Ionization energy
- hafnium: 6.83 eV
- scandium: 6.56 eV
- argon: 15.76 eV
- nitrogen: 14.53 eV
- dysprosium: 5.94 eV
- cadmium: 8.99 eV